DFT results

NbSbO4 (space group Pna21)
functional: r2SCANh
computed direct band gap: 3.80 eV
computed E_gap with SO coupling: 3.68 eV
theoretical density: 5.70 g/cm^3
decomposition energy (negative if stable): -29 meV atom⁻¹
measured: band gap = 3.1 eV (powder), band gap = 3.1 eV (powder, diffuse reflectance), density = 5.728 g/cm³ (stibiocolumbite, calculated from X-ray cell)

BiF5 (space group I4/m, tetragonal)
functional: r2SCAN+rVV10
a-axis CTE at 300 K: 65.0 10⁻⁶/K
b-axis CTE at 300 K: 65.0 10⁻⁶/K
αc(300 K): 3.1 10⁻⁶/K

SnPd9Ta2 (space group P4/mmm, tetragonal)
functional: r²SCAN
Im ε_inter at ħω = 3 eV: 22
Im ε_inter at ħω = 5 eV: 7.8

cubic KCl(100) on top of tetragonal SnO2(100), lattice match 2
functional: r2SCAN+rVV10
work of interfacial separation: 0.313 J m-2
shortest interfacial contact distance: 2.51 Å
potential step due to the interface dipole: -1.31 eV

InPdY (space group P-62m, hexagonal)
functional: r²SCAN
reflectivity (450 nm): 50 %
reflectivity (550 nm): 49 %
reflectivity (633 nm): 48 %
reflectivity (650 nm): 49 %

Sn6SbSe3S2 (space group C2/m)
functional: r2SCAN+rVV10
real part of the dielectric function at 633 nm: 12
imaginary part of the dielectric constant at a wavelength of 633 nm: 36

monoclinic LaTaO4(100) with a hexagonal Ti2InN(0001) overlayer, lattice match 3
functional: r2SCAN+rVV10 with HSE06 band edges
remark: this method failed a lab check: a barrier's change between two metals on one substrate
n-type Schottky barrier height: 0.111 eV
p-type Schottky barrier height: 4.89 eV

La6Fe9Al4As (space group I4/mcm)
functional: r²SCAN
volume: 20.3 Å³ per atom